Simulation summary

Q: What does EAM (force field) give for Fe2Ni3Pd3 in #47?
A: The volume is 12.8 Å3/atom.

Q: What does r²SCAN+rVV10 give for Ba2OSe3Zr in #71?
A: The mean Bader effective charge QB of Ba is 1.46 e, the mean Bader effective charge QB of Zr is 2.32 e, the mean Bader effective charge QB of O is -1.32 e and the mean Bader effective charge QB of Se is -1.30 e.

Q: What does r²SCAN+rVV10 give for the tetragonal CdSnAs2(110)/chalcopyrite AgAlTe2(110) heterojunction (remark: not checked against measurements)?
A: The valence-band edge of the film above that of the substrate is 0.12 eV and the conduction-band edge of the film above that of the substrate is -1.46 eV.

Q: What does r2SCAN meta-GGA give for AgLa3N3 in #123?
A: The absorptive part of the interband relative permittivity at 0.5 eV is 3.5, the absorptive part of the interband relative permittivity at 0.75 eV is 6.5, the absorptive part of the interband relative permittivity at 1 eV is 9.6, the absorptive part of the interband relative permittivity at 1.25 eV is 7.2, the absorptive part of the interband relative permittivity at 1.5 eV is 3.2 and the absorptive part of the interband relative permittivity at 2 eV is 4.0.

Q: What does r²SCAN+rVV10 give for Ba3LaInS6 in R-3c (at 300 K)?
A: The a-axis lattice thermal conductivity is 1.6 W m-1 K-1, the b-axis lattice thermal conductivity is 1.6 W m-1 K-1 and the lattice thermal conductivity κl in the c direction is 2.4 W m-1 K-1.

When BV (Cmcm) is measured, the volume is 9.16 Å³/atom (295 K, diffraction).
Q: What does DFT (PBEsol) give for BV in #141?
A: The volume is 8.8 Å3/atom.

Task: estimate the r²SCAN+rVV10 result for AtBr3Cs4 in #65.
Answer: average electron effective mass 0.36 mₑ

Q: What does GW (G0W0 from r²SCAN) give for ZnGa2O4 in Imma?
A: The calculated band gap Eg is 3.95 eV.

Q: What does r2SCAN meta-GGA give for BaHfP2 in #166?
A: The ΔEf is -1.32 eV atom⁻¹.

Q: What does DFT (PBEsol) give for Ca2CuF2O2 in #139?
A: The lowest zone-centre optic mode frequency (negative when imaginary) is -113.9 1/cm.

Q: What does r2SCAN meta-GGA give for Gd5Ir2 in C2/c?
A: The density of states at the Fermi energy is 0.74 per eV per atom.

Q: What does r2SCAN meta-GGA give for YSc2O4 in Cmcm?
A: The ρ(300 K) for 8 nm × 8 nm wire (r2SCAN, SOC-corrected where applicable) is 36.1 μΩ-cm, the electron transport relaxation time τtr at 300 K (Drude model, r2SCAN, incl. any SOC correction) is 10.6 fs, the ρph(77 K) from Ziman's formula (r2SCAN, with any SOC correction) is 4.41 μΩ-cm, the plasma energy ħω_p calculated with r2SCAN, including any SOC shift is 2.85 eV, the d ln ρe-ph/dT at T = 300 K (r2SCAN, SOC-corrected where applicable) is 0.440 % per K and the maximum-to-minimum directional resistivity ratio from r2SCAN with any spin-orbit coupling correction is 7.23.

Q: What does r²SCAN+rVV10 give for TaHfOx glass (Ta:Hf = 64:36) (remark: a learned potential made the glass)?
A: The electronic dielectric constant is 4.08 and the εs is 15.8.

Q: What does r²SCAN+rVV10 give for C18H14N2O4 in #2?
A: The first-neighbor distance r(H–O) is 1.06 Å, the first-neighbor distance r(C–H) is 1.08 Å, the first-neighbor distance r(C–O) is 1.23 Å, the first-neighbor distance r(C–N) is 1.33 Å and the closest C–C contact distance is 1.38 Å.

In the lab, B2BeNa2O5 (C2/c) shows a volume of 10.51 Å³/atom (293 K, diffraction).
Q: What does r2SCAN meta-GGA give for B2BeNa2O5 in #4?
A: The volume is 9.4 Å3/atom.

Task: estimate the r²SCAN shifted to the HSE06 gap result for AsBeLi in #129.
Answer: static index of refraction (electronic only) 2.90, ε∞ 8.43, RI at 589 nm 3.16, optical anisotropy Δn in the long-wavelength limit 0.130, optical anisotropy Δn (589 nm) 0.163 and E_onset (direct absorption, α = 1/μm) 2.78 eV